barium cadmium antimonide BaCd2Sb2 in P-3m1 by PET-OMAD-S (machine-learned potential) => volume 31 Å³/atom
calcium tungsten oxide (CaWO4) in I4_1/a by DFT-r2SCAN => density 6.14 g/cm³, energy above competing phases -135 meV/atom, cohesive energy 6.44 eV/atom [observed: density 6.1 g/cm³ (scheelite, single crystal)]
scheelite-type silver pertechnetate in I4_1/a by DFT-r2SCAN => electron effective mass 1.16 m_e
wurtzite gallium(III) nitride, -3% uniaxial deformation along [0001] by r2SCANh => computed band gap 3.1 eV [observed: unstrained GaN (2H, P63mc): band gap 3.4 eV]
ScCrN2 in R-3m by DFT-r2SCAN => largest atomic moment 2.31 μB, magnetisation 0.00 T, lead of parallel spins over the best other order -138 meV per magnetic atom
LiBeBO3 in Cc by DFT-r2SCAN => volume 8 Å³/atom [observed: LiBeBO3 (P-1): volume 8.54 Å³/atom (293 K, diffraction)]
NbSBr3 in C2 by a switching path (energies and Berry phases in r2SCAN+rVV10) => ideal switching field 11.3 MV/cm
yttrium cobalt telluride YCoTe in F-43m by DFT-HSE06 => computed least direct gap 1.57 eV
zinc blende cadmium telluride, +3% (001) biaxial strain by Stillinger-Weber (force field) => volume 36 Å³/atom [observed: unstrained CdTe (F-43m): volume 34.01 Å³/atom (diffraction)]
iron arsenide Fe7As in Im-3m, double counting: fixed, kelvin: 1200 by PBEsol+DMFT at 1200 K with a fixed double counting => magnetic ions' share of the states at the poorer edge of the gap by DMFT, taken as 0 if there is no gap or a wide band sets it 0.0 %
KLaTe4 in P4/nbm by r2SCAN+rVV10 => volume 36 Å³/atom
K3Ni6Ge2P4 in Cm by DFT-PBEsol => density 4.26 g/cm³, states at Fermi level 0.32 per eV per atom
Li4SiB in R-3m by DFT-PBE => density 1.43 g/cm³, cohesive energy 3.01 eV/atom, states at Fermi level 0.21 per eV per atom
intermetallic RuCuAl2 in P4/mmm by PET-OMAD-S (machine-learned potential) => lowest optical phonon at the zone centre (negative if imaginary) 148.2 cm⁻¹
thallium copper indium telluride Tl2Cu3InTe4 in P4_2/mcm by DFT-PBEsol => magnetic moment 0.0 μB/atom
defect chalcopyrite zinc gallium selenide in I-4 by DFT-PBE => hole mass (harmonic mean over directions) 0.301 m_e
tetragonal cesium superoxide in I4/mmm by PBE+D3 => bulk modulus 16 GPa
L12 HfIr3 by DFT-PBEsol => lattice constant a 3.921 Å, density 20.80 g/cm³, mean distance to the nearest neighbour 2.772 Å [observed: a = 3.933 Å]
intermetallic TiMn2Pt3Sn3 in Imm2 by r2SCAN+rVV10 => largest atomic moment 4.05 μB, magnetisation 0.45 T, size of the spin polarisation at Fermi level 13 %, lead of parallel spins over the best other order 19 meV per magnetic atom
BaTeO3 in P21/m by DFT-HSE06 => computed band gap 3.9 eV [observed: band gap 3.7 eV (powder, diffuse reflectance)]
intermetallic Mo2Co3Pt3 in P-4m2 by DFT-PBE => density 14.44 g/cm³, mean distance to the nearest neighbour 2.649 Å, lattice constant a 3.793 Å, lattice constant c 7.624 Å, mean distance from Mo to its 12 nearest neighbours 2.687 Å
ordered In0.5Ga0.5Se in P3m1, two-dimensional crystal, 1 ML by DFT (LDA) => formation energy -0.5 eV/atom
ArBiCl3 in R3m by r2SCAN+rVV10 => formation energy -0.9 eV/atom
cinnabar mercuric telluride by r2SCAN+D4 (remark: without LO-TO splitting) => highest zone-center phonon 174 cm-1 [observed: HgTe (zinc blende, F-43m): highest zone-centre phonon 116 cm⁻¹ (film, 1.5 K, resonant Raman scattering)]
ordered LuSn1.5Ge0.5 in I4_1md by DFT-r2SCAN => density 9.09 g/cm³, cohesive energy 4.23 eV/atom, states at Fermi level 0.379 per eV per atom
Li4SnSb3 in P4/mmm by DFT-PBE => volume 22 Å³/atom
potassium silver bromide KAg3Br4 in Pm-3m by DFT-PBEsol => transverse speed of sound in a polycrystal 1.382 km/s, elastic Debye temperature 158.4 K
Al2NP in P3m1 by PET-OMAD-S (machine-learned potential) => formation energy -0.7 eV/atom
Ti3AuC2 MAX phase by DFT-r2SCAN => density 7.98 g/cm³, cohesive energy 6.30 eV/atom, states at Fermi level 0.56 per eV per atom
A15 Mo3Al in Pm-3n, at 3 GPa by DFT-PBEsol => volume 15 Å³/atom
OsTcI4Cl2 in C2/m by r2SCAN+rVV10 => density 5.87 g/cm³, energy above competing phases 118 meV/atom, cohesive energy 3.23 eV/atom
hafnium cobalt beryllium boride HfCo3BeB in P-6m2 by DFT-r2SCAN (remark: the magnetic order is undecided) => magnetic moment 0.1 μB/atom